First-principles data

With DFT (r2SCAN), we obtain for BaCaAgF7 (P21/c) a calculated least direct gap of 1.25 eV. With DFT (r2SCAN), we obtain for Y3Au7Si4 (C2/m) a states at the Fermi level of 0.28 per eV per atom. Calculations on HfTi2N (Cmmm) with DFT (r2SCAN) yield a density of 8.07 g/cm³, an energy above competing phases of -24 meV/atom, a cohesive energy of 6.25 eV/atom and a states at Fermi level of 0.39 per eV per atom. Calculations on Hf3C2F (P-3m1) (on the lattice of Hf3C2N) with DFT (r2SCAN) yield a lowest optical phonon at the zone centre (negative if imaginary) of 101.8 cm⁻¹. With DFT (r2SCAN), we obtain for Mg5NiAg (P4/mmm) a field gradient Vzz (Ni) of 0.97 ×10²¹ V/m², a field gradient's asymmetry (Ni) of 0.00, a quadrupole coupling size (Ni) of 3.78 MHz and a highest NQR line (Ni) of 1.89 MHz. Calculations on Ni4Zn2Si (P4/mmm) (partner: GaN(10-10), face: (1 1 1)) with r2SCAN with HSE06's edges yield a Schottky barrier for electrons against GaN(10−10) by r2SCAN with HSE06's edges of 1.56 eV and a Schottky barrier for holes against GaN(10−10) by r2SCAN with HSE06's edges of 1.64 eV. Calculations on Mn2Ga2Ge (C2/m) with DFT (r2SCAN) yield a nearest neighbours (Mn–Ge) of 2.48 Å and a nearest neighbours (Mn–Ga) of 2.54 Å. Calculations on interstitial Li in Ca4P6O19 (P-1) (in the growth that favours it most) with r2SCAN with HSE06 band edges (remark: further charges may be stable) yield a formation energy with Fermi level at valence band top (charge +1) of -2.78 eV. With DFT (r2SCAN), we obtain for Ca4In3 (R-3) an electrons per atom (filled shells, In 5s) of 1.6, a band centre from the Fermi level (filled shells, In 5s) of -5.20 eV, an electrons per atom (filled shells, In 5p) of 3.0 and a band centre from the Fermi level (filled shells, In 5p) of -1.34 eV. With DFT (r2SCAN), we obtain for YAlS3 (Pnma) (at 300 K) a frequency below which heat is carried in 100 nm grains (50%) of 73 cm-1 and a frequency below which heat is carried in 100 nm grains (90%) of 279 cm-1. Calculations on K3Bi2NpS6 (C2/m) with r2SCAN+rVV10 yield an electrons per atom (filled shells, Np 5f) of 4.2, a band centre from the valence band top (filled shells, Np 5f) of -0.32 eV, an electrons per atom (filled shells, S 3p) of 4.9 and a band centre from the valence band top (filled shells, S 3p) of -3.03 eV. With MACE-MPA-0 (machine-learned potential), we obtain for NiZrO3 (R-3) a lowest optical phonon at the zone centre (negative if imaginary) of 153.7 cm⁻¹. Experiment gives CdSO4 (Pmn21) a = 6.558, b = 4.698, c = 4.719 Å (diffraction, on the paper's own axes). Calculations on α-CdSO4 (Pmn21) with revPBE yield a lattice constant a of 6.589 Å, a lattice constant b of 4.996 Å and a lattice constant c of 5.013 Å. Calculations on VCoGa5 (P4/mmm) with DFT (r2SCAN) yield a nearest neighbours (Co–Ga) of 2.41 Å, a nearest neighbours (Ga–Ga) of 2.59 Å and a nearest neighbours (V–Ga) of 2.73 Å. With hybrid DFT (HSE06), we obtain for N on O's site next to Y on Hf's site in HfSiO4 (I41/amd) (remark: N_O–Y_Hf(+4) may not be converged; the host may rearrange around N_O–Y_Hf(+4); N_O(+5) may not be converged; the host may rearrange around N_O(+5)) a binding energy (positive if they attract) (Fermi level at the valence band's top) of 1.41 eV. Calculations on La2TiN3 (Immm) (double counting: following, bands: r2scan, kelvin: 600) with r2SCAN+DMFT at 600 K yield a magnetic ions' share of the states at the poorer edge of the gap by DMFT, taken as 0 if there is no gap or a wide band sets it of 0.00 %. With r2SCAN+rVV10, we obtain for AgMg2InSe4 (Pmn21) a formation energy of -1.0 eV/atom. In the lab, Sb on CdTe shows a Schottky barrier for electrons of 0.76 eV (300 K, n-type, highest reported value) and a Schottky barrier for holes of 0.97 eV. Calculations on a film of antimony on cadmium telluride (110) with r2SCAN with HSE06 band edges (remark: this method failed a lab check: a barrier's change between two contacts on one III–V crystal; this method failed a lab check: a barrier's change between two nitrides or other such compounds on Si or Ge) yield an electron barrier of 0.39 eV and a hole barrier of 0.85 eV. Calculations on Er6CoBr10 (P-1) with r2SCAN+rVV10 yield a mean on site force constant (Er) of 130 N/m, a mean on site force constant (Co) of 227 N/m and a mean on site force constant (Br) of 60 N/m. Calculations on C8H2Cl2O4Zn (P21/c) with r2SCAN+rVV10 yield an electron mass (along b) of 2.5 m_e and an electron mass (along c) of 4.1 m_e. With DFT (r2SCAN), we obtain for TiVP (Pnma) a shear modulus of 126 GPa, a Young's modulus of 311 GPa, a Poisson ratio of 0.24, a density of 5.34 g/cm³, a hydrostatic bulk modulus of 196 GPa and a universal anisotropy index of 0.25. With DFT (PBEsol), we obtain for NaClF2 (C2/m) a formation energy of -1.6 eV/atom. Calculations on TiO2-Al2O3-HfO2 glass (molar ratio 60:25:15) with r2SCAN+rVV10 (remark: a learned potential made the glass) yield a density of 4.41 g/cm³. With r2SCAN+U, we obtain for BaNiFeF7 (Cc) an electron density of states mass of 36 m_e, an effective density of conduction states at 300 K of 5.5e+21 per cm³, a distance to the next conduction band of its spin of 0.00 eV, a hole density of states mass of 28 m_e, an effective density of valence states at 300 K of 3.6e+21 per cm³ and a distance to the next valence band of its spin of 0.00 eV.